Simulation summary

Task: estimate the PBEsol result for Y2Se3 (space group R-3c).
Answer: formation energy -1.9 eV/atom

Task: estimate the r²SCAN shifted to the HSE06 gap result for Ba3Co(CN)3 (space group #176).
Answer: calculated onset above band gap 0.69 eV, onset of direct absorption at 10 per μm 2.06 eV, direct absorption at 589 nm 14 per μm and efficiency of an ideal solar cell 0.5 μm thick by direct absorption 14.2 %

Q: What does r²SCAN+rVV10 give for Ba3InP3(001) (space group #62) (a half-occupied layer of Ba termination above Ba, P, P, P, Ba, In, In, Ba, P, P, P, Ba, 2 Ba and Ba, from the bulk band edges)?
A: The surface electron affinity is 1.5 eV.

Q: What does HSE06+D3 give for ordered GaTe0.5Se0.5 (space group #156)?
A: The calculated smallest direct gap is 1.323 eV, the shear modulus (Hill average) is 15.01 GPa, the Young's modulus (Hill average) is 37.06 GPa, the elastic constant C11 is 86.21 GPa, the elastic constant C12 is 20.38 GPa and the elastic constant C13 is 6.61 GPa.
Experimentally, GaTe0.5Se0.5 (alloy, monoclinic, C2/m) has a band gap of 1.8 eV (nanostructure, photoluminescence).

Q: What does r²SCAN+rVV10 give for Ta3SeBr7 (space group P3m1)?
A: The formation energy is -1.1 eV/atom.

Q: What does PET-OMat-S (machine-learned potential) give for PdNi2AgIn2 (space group #65)?
A: The volume is 18 Å³/atom.

Task: estimate the r²SCAN+rVV10 with HSE06 band edges result for NbB2(10-11) on BaCu2O2(101) (remark: this method failed a lab check: a barrier's change between two metals on one substrate).
Answer: electron barrier 0.41 eV and hole barrier 2.18 eV

Q: What does r2SCAN give for Sr2FeTiO6 (space group P4/mmm)?
A: The mean field temperature is 843 K.

Task: estimate the r2SCAN result for FeCo4Ni4 (space group #139).
Answer: permittivity at 633 nm (ε1) -9.7 and permittivity at 633 nm (ε2) 23

Task: estimate the HSE06 result for YScGe2 (space group #38).
Answer: volume 21 Å³/atom

Task: estimate the r²SCAN+rVV10 result for C14H13CuN3OS (space group #2).
Answer: net magnetic moment 0.0 μB/atom

Task: estimate the r²SCAN+rVV10 result for La2CuScTe5 (space group #36).
Answer: shear modulus 30.5 GPa, Young's modulus 77.7 GPa, Poisson ratio 0.27, density 6.52 g/cm³, hydrostatic bulk modulus 56.9 GPa and universal anisotropy index 0.13

Task: estimate the HSE06 result for a vacancy–vacancy defect pair (Vac_{O}–Vac_{O}) in rutile GeO2 (remark: v_O–v_O(+4) may not be converged).
Answer: metastable transition level above valence band (+4/+3) 2.12 eV and metastable transition level below conduction band (+4/+3) 1.62 eV

Task: estimate the r2SCAN result for Zr6Co7Al16 (space group #225).
Answer: vibrational free energy (50 K) 46 meV/atom, vibrational free energy (100 K) 44 meV/atom, vibrational free energy (200 K) 33 meV/atom, vibrational free energy (298 K) 12 meV/atom, vibrational free energy (600 K) -92 meV/atom and vibrational free energy (1000 K) -288 meV/atom

Task: estimate the r²SCAN+rVV10 result for C3H5NO (space group P21/c).
Answer: electron density of states mass 7.4 m_e, effective density of conduction states at 300 K 5e+20 per cm³, distance to the next conduction band 0.00 eV, hole mass 16 m_e, hole density of states mass 17 m_e and effective density of valence states at 300 K 1.8e+21 per cm³

Task: estimate the r²SCAN with HSE06 band edges result for an O vacancy defect (Vac_{O}) in Ca3MgO4 (space group #65) (site multiplicity 4, Wyckoff letter h, frac. coords 0.26 0 0.5) (remark: further charges may be stable).
Answer: transition level above valence band (+2/+1) 2.50 eV, transition level below conduction band (+2/+1) 3.12 eV, transition level above valence band (+1/0) 3.87 eV and transition level below conduction band (+1/0) 1.74 eV